DFT results

| formula | space group | system | functional | remark | result | observed |
|---|---|---|---|---|---|---|
| Ba2AuSi2 | C2/m | - | DFT-r2SCAN | - | average partial charge on barium by Bader partitioning 1.23 e; average partial charge on gold by Bader partitioning -1.06 e; average partial charge on silicon by Bader partitioning -0.70 e | - |
| CaCe2Se2F4 | #139 | - | DFT-r2SCAN | - | VB1–VB2 splitting in the spin channel of the VBM 1.14 eV | - |
| LaPd2In | #194 | - | DFT-r2SCAN | - | Tc with μ* = 0.10 0.35 K; Tc with μ* = 0.16 0.00 K | - |
| Zr3PdPt2Al3 | #189 | - | DFT-r2SCAN | - | shear modulus of elasticity 71.5 GPa; elastic modulus (E) 187 GPa; transverse contraction ratio 0.31; density ρ 8.86 g cm⁻³; hydrostatic bulk modulus 160 GPa; universal elastic anisotropy index 0.70 | - |
| LiNd2HO3 | #71 | - | DFT-r2SCAN | - | F_vib(50 K) 77 meV atom⁻¹; F_vib(100 K) 76 meV atom⁻¹; F_vib(200 K) 67 meV atom⁻¹; F_vib(298 K) 50 meV atom⁻¹; F_vib(600 K) -35 meV atom⁻¹; F_vib(1000 K) -200 meV atom⁻¹ | - |
| MoO2(TeO3) | P21/c | - | r2SCAN+rVV10 | - | electron effective mass parallel to the layers 2.2 m0; electron DOS mass m_de 6.3 m0; effective density of states for electrons at room temperature 3.9e+20 cm^-3; E_CB2 − E_CB1 0.00 eV; m_h 2.1 m0; hole eff. mass (in-plane) 2.5 m0 | - |
| Na3WN3 | Cc | - | DFT-r2SCAN | - | energy above the hull (EAH) 0.0 meV atom⁻¹; cohesive energy E_c 4.26 eV per atom; density ρ 4.60 g cm⁻³; ΔE_f with SOC -0.601 eV per atom | formation enthalpy -358.7 kJ/mol (high-temperature calorimetry) |
| Ni2Ru2Rh7 | P-1 | - | DFT-r2SCAN | - | magnetisation μ_0M 0.16 T; spin polarization at the Fermi level -4 % | - |
| Ba2Cu2PuSe5 | #12 | - | r2SCAN+rVV10 | - | VB1–VB2 splitting in the spin channel of the VBM 0.00 eV | - |
| Y2Au | #62 | - | DFT-r2SCAN | - | C11 87.0 GPa; C12 43.8 GPa; C13 56.0 GPa; C22 107 GPa; C23 50.6 GPa; C33 112 GPa | - |
| sapphire (Al2O3) | - | nearest-neighbor V_Al–Mg_Al pair | DFT-HSE06 | Mg_Al–v_Al(0) can rearrange into a lower defect; Mg_Al–v_Al can rearrange into a lower defect | (0/-1) level relative to the valence band maximum 1.52 eV; (0/-1) level's depth below the conduction band minimum 6.58 eV | - |
| NiH2P2O6·6H2O | P21/c | - | DFT-HSE06 | - | size of the largest magnetic moment inside any nickel atomic sphere 1.74 μ_B | - |